Simulation summary

DFT-r2SCAN predicts that monoclinic SrCaAg (space group C2/m, #12) has an energy above the convex hull of 13 meV per atom, an atomisation energy per atom of 2.45 eV/atom, an electronic density of states at the Fermi level N(EF) of 0.69 per eV per atom, a γ_bare of 4.86 mJ/(mol K²) and a crystal density of 3.67 g/cm3. r2SCAN+U gives monoclinic Ga2AlVO6 (space group C2/c, #15) a vibrational contribution to the entropy at 50 K of 5 J/(mol K), a vibrational contribution to the entropy at 100 K of 26 J/(mol K), a vibrational contribution to the entropy at 200 K of 88 J/(mol K), a vibrational contribution to the entropy at 298 K of 149 J/(mol K), a vibrational contribution to the entropy at 600 K of 291 J/(mol K) and a vibrational contribution to the entropy at 1000 K of 411 J/(mol K). a learned potential, harmonic, at constant volume, without any electrons' part, on a structure that the potential relaxed and DFT didn't predicts that triclinic (H3O)4HfRuF12 (space group P-1, #2) has a constant-volume heat capacity CV at 298 K (MLIP, harmonic approximation) of 426 J/(mol K). PBEsol+DMFT gives hexagonal PtCo7 (space group P-6m2, #187) a linear specific heat coefficient γ of 121.92 mJ/(mol K²). PBEsol+DMFT predicts that the (101) face of tetragonal TbTi2Ga4 (space group I4/mmm, #139) (thickness t = 12.6 Å) has a linear specific heat coefficient γ of 18.312 mJ/(mol K²). PBEsol+DMFT gives tetragonal TaCoIr2 (space group I-4m2, #119) a linear specific heat coefficient γ of 9.844 mJ/(mol K²). r2SCAN+U predicts that triclinic SrMgCo(PO4)2 (space group P-1, #2) has a vibrational contribution to the entropy at 50 K of 14 J/(mol K), a vibrational contribution to the entropy at 100 K of 56 J/(mol K), a vibrational contribution to the entropy at 200 K of 148 J/(mol K), a vibrational contribution to the entropy at 298 K of 226 J/(mol K), a vibrational contribution to the entropy at 600 K of 404 J/(mol K) and a vibrational contribution to the entropy at 1000 K of 556 J/(mol K). r2SCAN+rVV10 gives orthorhombic CsSmSiS4 (space group P212121, #19) a vibrational contribution to the entropy at 50 K of 35.0 J/(mol K), a vibrational contribution to the entropy at 100 K of 86.1 J/(mol K), a vibrational contribution to the entropy at 200 K of 168.0 J/(mol K), a vibrational contribution to the entropy at 298 K of 226.8 J/(mol K), a vibrational contribution to the entropy at 600 K of 340.9 J/(mol K) and a vibrational contribution to the entropy at 1000 K of 427.7 J/(mol K). r2SCAN+rVV10 predicts that BaSrIrGe (space group R3m) has an energy above the convex hull of 81 meV per atom, an atomisation energy per atom of 4.46 eV/atom, an electronic density of states at the Fermi level N(EF) of 0.91 per eV per atom, a γ_bare of 8.56 mJ/(mol K²), a crystal density of 5.90 g/cm3 and a formation energy E_f calculated with spin–orbit coupling (SOC) of -0.497 eV/atom. DFT-r2SCAN predicts that tetragonal Y2CoIn (space group P4/mmm, #123) has an energy above the convex hull of 25 meV per atom, an atomisation energy per atom of 4.24 eV/atom, an electronic density of states at the Fermi level N(EF) of 0.45 per eV per atom, a γ_bare of 4.24 mJ/(mol K²) and a crystal density of 6.29 g/cm3. r2SCAN+rVV10 predicts that SrGa2Te4 (space group Cccm) has a vibrational contribution to the entropy at 50 K of 56.0 J/(mol K), a vibrational contribution to the entropy at 100 K of 133.7 J/(mol K), a vibrational contribution to the entropy at 200 K of 238.7 J/(mol K), a vibrational contribution to the entropy at 298 K of 304.5 J/(mol K), a vibrational contribution to the entropy at 600 K of 424.9 J/(mol K) and a vibrational contribution to the entropy at 1000 K of 513.1 J/(mol K). r2SCAN+rVV10 predicts that hexagonal BaSnSb (space group P-6m2, #187) has an energy above the convex hull of 104 meV per atom, an atomisation energy per atom of 3.56 eV/atom, an electronic density of states at the Fermi level N(EF) of 0.45 per eV per atom, a γ_bare of 3.21 mJ/(mol K²), a crystal density of 5.81 g/cm3 and a formation energy E_f calculated with spin–orbit coupling (SOC) of -0.736 eV/atom. DFT-PBEsol predicts that tetragonal AlN (space group P42/mnm, #136) has a lowest q = 0 optical phonon frequency ν_opt (minus sign if imaginary) of 141.3 cm-1, a mean linear thermal expansivity at 300 K of 2.895 ppm/°C, a Grüneisen parameter at 300 K of 0.698, a heat capacity at constant pressure (300 K) of 30.74 J/(mol K) and an entropy S at T = 298.15 K of 21.22 J/(mol K). When AlN (P63mc) is measured, the linear thermal expansion coefficient is 4.8 10⁻⁶/K (ceramic), the heat capacity is 29.2 J/(mol K) and the standard entropy is 20.2 J/(mol K) (298.15 K, evaluated compilation). DFT-PBEsol predicts that cubic Ba3MgO (space group Pm-3m, #221) has a lowest q = 0 optical phonon frequency ν_opt (minus sign if imaginary) of 45.79 cm-1, a Grüneisen parameter at 300 K of 1.766, a heat capacity at constant pressure (300 K) of 129.90 J/(mol K) and an entropy S at T = 298.15 K of 241.10 J/(mol K). r2SCAN+rVV10 predicts that orthorhombic Sn2GeTe3 (space group Immm, #71) has an energy above the convex hull of 29 meV per atom, an atomisation energy per atom of 3.27 eV/atom, an electronic density of states at the Fermi level N(EF) of 0.005 per eV per atom, a γ_bare of 0.072 mJ/(mol K²), a crystal density of 6.42 g/cm3 and a formation energy E_f calculated with spin–orbit coupling (SOC) of -0.172 eV/atom. PBEsol+DMFT predicts that trigonal Ni2AuInSb (space group P3m1, #156) has a linear specific heat coefficient γ of 5.690 mJ/(mol K²). DFT-r2SCAN gives monoclinic Mg3PdIn (space group C2/m, #12) an energy above the convex hull of 21 meV per atom, an atomisation energy per atom of 2.70 eV/atom, an electronic density of states at the Fermi level N(EF) of 0.25 per eV per atom, a γ_bare of 2.95 mJ/(mol K²) and a crystal density of 4.75 g/cm3. DFT-r2SCAN predicts that monoclinic SnP2O6 (space group Cc, #9) has a vibrational contribution to the entropy at 50 K of 26.1 J/(mol K), a vibrational contribution to the entropy at 100 K of 62.1 J/(mol K), a vibrational contribution to the entropy at 200 K of 126.0 J/(mol K), a vibrational contribution to the entropy at 298 K of 178.2 J/(mol K), a vibrational contribution to the entropy at 600 K of 297.0 J/(mol K) and a vibrational contribution to the entropy at 1000 K of 400.5 J/(mol K). DFT-r2SCAN gives tetragonal Ti5ZnSb2 (space group I4/mcm, #140) an energy above the convex hull of 0.0 meV per atom, an atomisation energy per atom of 4.25 eV/atom, an electronic density of states at the Fermi level N(EF) of 0.69 per eV per atom, a γ_bare of 13.04 mJ/(mol K²), a crystal density of 6.48 g/cm3 and a formation energy E_f calculated with spin–orbit coupling (SOC) of -0.502 eV/atom. DFT-r2SCAN predicts that EuTaO4 (space group C2/c) has a vibrational contribution to the entropy at 50 K of 9.0 J/(mol K), a vibrational contribution to the entropy at 100 K of 33.0 J/(mol K), a vibrational contribution to the entropy at 200 K of 82.8 J/(mol K), a vibrational contribution to the entropy at 298 K of 124.8 J/(mol K), a vibrational contribution to the entropy at 600 K of 214.8 J/(mol K) and a vibrational contribution to the entropy at 1000 K of 287.4 J/(mol K). r2SCAN+U gives Mg2Mo3O8 (space group P63mc) a vibrational contribution to the entropy at 50 K of 6 J/(mol K), a vibrational contribution to the entropy at 100 K of 31 J/(mol K), a vibrational contribution to the entropy at 200 K of 109 J/(mol K), a vibrational contribution to the entropy at 298 K of 190 J/(mol K), a vibrational contribution to the entropy at 600 K of 377 J/(mol K) and a vibrational contribution to the entropy at 1000 K of 533 J/(mol K). PBEsol+DMFT predicts that cubic MoAl (space group Fd-3m, #227) has a linear specific heat coefficient γ of 1.240 mJ/(mol K²). DFT-r2SCAN gives Zr2SiSb3 (space group P-4m2) an energy above the convex hull of 13 meV per atom, an atomisation energy per atom of 4.58 eV/atom, an electronic density of states at the Fermi level N(EF) of 0.27 per eV per atom, a γ_bare of 3.78 mJ/(mol K²), a crystal density of 7.18 g/cm3 and a formation energy E_f calculated with spin–orbit coupling (SOC) of -0.634 eV/atom. PBEsol+DMFT gives Fe7Co (space group Fmmm) a linear specific heat coefficient γ of 65.768 mJ/(mol K²). DFT-r2SCAN predicts that trigonal Rb3V5O14 (space group P31m, #157) has a vibrational contribution to the entropy at 50 K of 73 J/(mol K), a vibrational contribution to the entropy at 100 K of 183 J/(mol K), a vibrational contribution to the entropy at 200 K of 374 J/(mol K), a vibrational contribution to the entropy at 298 K of 526 J/(mol K), a vibrational contribution to the entropy at 600 K of 847 J/(mol K) and a vibrational contribution to the entropy at 1000 K of 1111 J/(mol K). DFT-r2SCAN gives tremolite (Ca2Mg5Si8O22(OH)2) a vibrational contribution to the entropy at 50 K of 16 J/(mol K), a vibrational contribution to the entropy at 100 K of 94 J/(mol K), a vibrational contribution to the entropy at 200 K of 324 J/(mol K), a vibrational contribution to the entropy at 298 K of 545 J/(mol K), a vibrational contribution to the entropy at 600 K of 1086 J/(mol K) and a vibrational contribution to the entropy at 1000 K of 1558 J/(mol K). When it is measured, the standard entropy is 548.9 J/(mol K) (298 K). r2SCAN+rVV10 gives monoclinic BaAuSb3 (space group P21/m, #11) an energy above the convex hull of 88 meV per atom, an atomisation energy per atom of 3.43 eV/atom, an electronic density of states at the Fermi level N(EF) of 0.36 per eV per atom, a γ_bare of 4.20 mJ/(mol K²), a crystal density of 7.94 g/cm3 and a formation energy E_f calculated with spin–orbit coupling (SOC) of -0.552 eV/atom. DFT-r2SCAN gives CaMgPt (space group Pnma) an energy above the convex hull of 0.0 meV per atom, an atomisation energy per atom of 4.03 eV/atom, an electronic density of states at the Fermi level N(EF) of 0.34 per eV per atom, a γ_bare of 2.37 mJ/(mol K²), a crystal density of 6.64 g/cm3 and a formation energy E_f calculated with spin–orbit coupling (SOC) of -0.838 eV/atom. DFT-r2SCAN gives orthorhombic Ta2C (space group Pnnm, #58) an energy above the convex hull of 44 meV per atom, an atomisation energy per atom of 8.50 eV/atom, an electronic density of states at the Fermi level N(EF) of 0.23 per eV per atom, a γ_bare of 1.59 mJ/(mol K²), a crystal density of 15.02 g/cm3 and a formation energy E_f calculated with spin–orbit coupling (SOC) of -0.667 eV/atom. Measurements on Ta2C (P-3m1) find a formation enthalpy of -197.5 kJ/mol (298 K). Measurements on Ta2C (hexagonal) find a cohesive energy of 8.58 eV per atom (atomization energy from thermochemical data at 298 K) and a density of 15.1 g/cm³ (298 K). DFT-r2SCAN predicts that monoclinic Ba2SrRhO6 (space group C2/m, #12) has a vibrational contribution to the entropy at 50 K of 34 J/(mol K), a vibrational contribution to the entropy at 100 K of 94 J/(mol K), a vibrational contribution to the entropy at 200 K of 196 J/(mol K), a vibrational contribution to the entropy at 298 K of 273 J/(mol K), a vibrational contribution to the entropy at 600 K of 431 J/(mol K) and a vibrational contribution to the entropy at 1000 K of 554 J/(mol K). DFT-r2SCAN predicts that hexagonal Y3FeIn3Ge2 (space group P-62m, #189) has an energy above the convex hull of 70 meV per atom, an atomisation energy per atom of 4.15 eV/atom, an electronic density of states at the Fermi level N(EF) of 0.32 per eV per atom, a γ_bare of 6.75 mJ/(mol K²) and a crystal density of 6.83 g/cm3. DFT-r2SCAN predicts that orthorhombic Cs2PbF5 (space group Immm, #71) has an energy above the convex hull of 71 meV per atom, an atomisation energy per atom of 3.70 eV/atom, an electronic density of states at the Fermi level N(EF) of 0.14 per eV per atom, a γ_bare of 2.64 mJ/(mol K²), a crystal density of 4.82 g/cm3 and a formation energy E_f calculated with spin–orbit coupling (SOC) of -2.585 eV/atom.